formula, symmetry, case, method, remark, theoretical band gap [eV], measured
SrMg5, P6/mmm, -, DFT-r2SCAN, -, 0.00, -
Ba4LaRu3O12, C2/m, -, DFT-HSE06, -, 1.54, -
Ba8Zr3Ta4O24, P-3m1, -, DFT-HSE06, -, 4.59, -
Hf3Co2Cu2Bi4, P-4m2, -, DFT-r2SCAN, -, 0.12, -
Ba3SrIrO6, R-3c, -, DFT-HSE06, -, 1.38, -
SrAlSiH, P3m1, -, DFT-r2SCAN, -, 0.90, "band gap = 0.63 eV (powder, optical absorption)"
CaZn2N2, P-3m1, on the r2SCAN structure, r2SCANh, -, 1.79, "band gap = 1.8 eV (trigonal P-3m1, powder, 300 K, diffuse reflectance)"
Zr3S2Se2Te2, P3m1, -, HSE12, doubtful, 0.21, -
Cs7O2I3, Cmmm, -, G0W0 with spin-orbit coupling, -, 2.56, -
MgGa8Al2, P-1, -, DFT-r2SCAN, -, 0.00, -
Ti2Fe2Ir2SnAl, P-4m2, -3% uniaxial strain along [110], PBEsol+DMFT, -, 0.00, -
ordered Si0.5Ge0.25Sn0.25, R3m, +1.6% biaxial strain in the (0001) plane, r2SCAN-L, -, 0.00, -
Gd2Ni2O5, P4/mmm, -, DFT-HSE06, -, 2.00, -
NaMg2BiTe, Pnma, -, HSE06+D3, -, 1.38, -
BaH2SiP4O14, P-1, -, DFT-HSE06, -, 7.86, -
Sc2Te3, Fddd, -, DFT-HSE06, -, 0.67, -
herbertsmithite (Cu3Zn(OH)6Cl2), -, -, DFT-HSE06, -, 3.92, -
Mn3CrS6, R-3, -, DFT-HSE06, -, 0.00, -
ordered GaP0.6As0.4(100) slab, Imm2, 3.9 Å film, HISS, -, 2.71, "bulk GaP0.6As0.4 (alloy, F-43m): band gap = 2.1 eV (300 K)"
HfVTe4, C2/m, -, DFT-HSE06, -, 0.00, -
magnesium manganese silicate, Pnma, -, DFT-HSE06, -, 4.55, -
PbY2Br2, R-3m, -, DFT-HSE06, -, 0.30, -
Cs4Y3NpS8, R-3m, -, DFT-HSE06, -, 1.82, -
NbCoNi, Cmcm, -, DFT-HSE06, -, 0.00, -